Simulation summary

Crystal; Symmetry; Case; Method; Remark; Result; measured
hexagonal In3IrMg3Rh2; P-62m, #189; -; r²SCAN; -; "permittivity at 633 nm (ε1) 1.7; permittivity at 633 nm (ε2) 13"; -
monoclinic Li2Sn(OH)6·2H2O; P2_1/c, #14; hole transport; r2SCAN with spin–orbit coupling; The holes are so heavy that they may hop rather than move in bands, which the calculation assumes; "Seebeck coefficient at 600 K (doping 1e+18 per cm³) 852 μV/K; Seebeck coefficient at 600 K (doping 1e+19 per cm³) 654 μV/K; Seebeck coefficient at 600 K (doping 1e+20 per cm³) 455 μV/K; Seebeck coefficient at 600 K (doping 1e+21 per cm³) 258 μV/K"; -
trigonal Mg2S3Sr; P-3m1, #164; substitutional Li impurity at the Sr site (Li_Sr), defect formation energy minimized over growth conditions; r2SCAN with HSE06 band edges; -; "formation energy with Fermi level at valence band top (charge +1) -0.17 eV; formation energy with Fermi level at valence band top (charge -1) 1.04 eV"; -
triclinic Ba4N4V; P-1, #2; n-type carriers; HSE06 with spin–orbit coupling; -; "highest power factor over relaxation time (300 K) 11 ×10¹⁰ W/(m K² s); highest power factor over relaxation time (600 K) 21 ×10¹⁰ W/(m K² s); highest power factor over relaxation time (900 K) 24 ×10¹⁰ W/(m K² s)"; -
3R-Cl2Zr; R3m, #160; -; revTPSS; it relaxed far from the starting structure; "lattice constant a 3.382 Å; lattice constant c 24.474 Å"; a = 3.38 Å (3-layer polytype)
Ti7WN8; Fm-3m; -; r²SCAN; -; "density 6.86 g/cm³; cohesive energy 6.65 eV/atom; states at Fermi level 0.41 per eV per atom"; -
triclinic C30H28N6NiO4S2; P-1, #2; -; r2SCAN+rVV10; -; formation energy -0.1 eV/atom; -
orthorhombic MnNi3Sc2; Cmmm, #65; -0.8% uniaxial deformation along [001]; MACE-MPA-0 (machine-learned potential); -; "energy relative to the unstrained cell 0.246 meV/atom; uniaxial stress, positive in tension -0.676 GPa"; -
monoclinic ClRbTe2Th; P2_1/m, #11; -; r2SCAN+rVV10 shifted to the HSE06 gap; -; "refractive index at long wavelengths 2.30; electronic permittivity 5.27; refractive index at 589 nm 2.55; birefringence at long wavelengths 0.357; birefringence at 589 nm 0.577; onset of direct absorption at 1 per μm 2.50 eV"; -
monoclinic RbVF4·2H2O; C2/c, #15; 300 K; r2SCAN+U; -; "lattice thermal conductivity 0.94 W/(m K); isotopically pure lattice thermal conductivity 0.94 W/(m K); lattice thermal conductivity in 100 nm grains 0.92 W/(m K); lattice thermal diffusivity 0.43 mm²/s; isochoric heat capacity 2.21 MJ/(m³ K)"; -
orthorhombic BPd2; Pnnm, #58; (110) surface plane; the study of adsorption in BEEF-vdW (on RPBE's structures); -; "spread of the adsorption energy of H over BEEF-vdW's ensemble 0.10 eV; spread of the adsorption energy of S over BEEF-vdW's ensemble 0.11 eV; spread of the adsorption energy of H less that of S over BEEF-vdW's ensemble 0.15 eV"; -
orthorhombic OP3Sr6; Cmc2_1, #36; -; r2SCAN+rVV10; -; "plasma frequency 1.41 eV; rms Fermi velocity 3.16 ×10⁵ m/s; resistivity times mean free path 82.6 ×10⁻¹⁶ Ω m²; lowest plasma frequency 1.10 eV; highest plasma frequency 1.75 eV; resistivity times mean free path along best axis 54.0 ×10⁻¹⁶ Ω m²"; -
tetragonal Ag5Cu; P4/mmm, #123; -; r²SCAN; -; "states at the Fermi level per eV per atom of its element (Cu 3d) 0.079; states at the Fermi level per eV per atom of its element (Ag 4d) 0.040"; -
monoclinic Ba2NpO6Rb3; C2/m, #12; -; r2SCAN+U; -; "energy above hull 0.0 meV/atom; density 5.87 g/cm³"; -
rhombohedral Ga4Ir2Mn; R-3m, #166; 193Ir Mössbauer effect; r²SCAN; -; isomer shift against Ir metal (Ir) 0.23 mm/s; -
β-RuP4; P-1; -; revPBE; -; formation energy -0.4 eV/atom; -
monoclinic Au2S2Sb; C2/m, #12; hole transport; HSE06 with spin–orbit coupling; -; highest power factor over relaxation time (with a coefficient of at least 100 microvolt per K, 300 K) 13 ×10¹⁰ W/(m K² s); -
hexagonal Mn6Sn6Tb; P6/mmm, #191; -; r²SCAN; -; states at the Fermi level 0.62 per eV per atom; -
orthorhombic KNbO3(010)/cubic GaAs(110) heterojunction; -; -; r2SCAN+rVV10 with HSE06 band edges; -; "valence offset (film less substrate) -3.49 eV; conduction offset (film less substrate) -1.50 eV"; -
monoclinic O4Y2Zn; C2/m, #12; 300 K; r²SCAN; -; "median free path (heat carriers) 3.9 nm; median speed (heat carriers) 2.9 km/s; median lifetime (heat carriers) 1.3 ps"; -
trigonal CeF6LiNa; P-31c, #163; -; r²SCAN; -; "mean Bader basin volume (Na) 8.3 Å³; mean Bader basin volume (Li) 3.0 Å³; mean Bader basin volume (Ce) 16.0 Å³; mean Bader basin volume (F) 16.3 Å³"; -
monoclinic ordered In0.125Ga0.125Al0.75P; Cm, #8; -; r²SCAN; -; calculated smallest direct gap 1.919 eV; -
tetragonal Br4Cs2CuI2; I4/mmm, #139; -; HSE06; -; sizes of the largest moments within atomic spheres (Cu) 0.50 μB; -
orthorhombic Ge2Si2Zr5; Cmce, #64; -; r²SCAN; -; "nearest neighbours (Si–Si) 2.49 Å; nearest neighbours (Zr–Si) 2.77 Å; nearest neighbours (Zr–Ge) 2.78 Å"; -
Ca5InSn4; P4/mmm; -; r²SCAN; -; "interband ε2 (0.5 eV) 48; interband ε2 (0.75 eV) 29; interband ε2 (1 eV) 28; interband ε2 (1.25 eV) 23; interband ε2 (1.5 eV) 15; interband ε2 (2 eV) 7.3"; -
tetragonal Ag4CaIn8; I4/mmm, #139; -; r²SCAN; -; "colour CIELAB (L*) 90; colour CIELAB (a*) 2; colour CIELAB (b*) -1; colour CIELAB (C*) 2"; -
V3C; Immm; -; r²SCAN; -; volume 11 Å³/atom; -
Hf2S3; C2/m; -; LDA; -; bulk modulus 97 GPa; -
orthorhombic EuI3Tl; Cmcm, #63; -; r2SCAN+rVV10; -; magnetic moment 1.4 μB/atom; -
monoclinic AgGaP2S6; C2, #5; -; r2SCAN+D3(BJ); -; formation energy -0.5 eV/atom; -
monoclinic O6ScSr2Zr; C2/m, #12; -; r²SCAN; -; formation energy -3.3 eV/atom; -
TiNb2Pt; P42/mmc; -; r²SCAN; -; "states at the Fermi level per eV per atom of its element (Ti 3d) 0.73; states at the Fermi level per eV per atom of its element (Nb 4d) 0.63; states at the Fermi level per eV per atom of its element (Pt 5d) 0.26"; -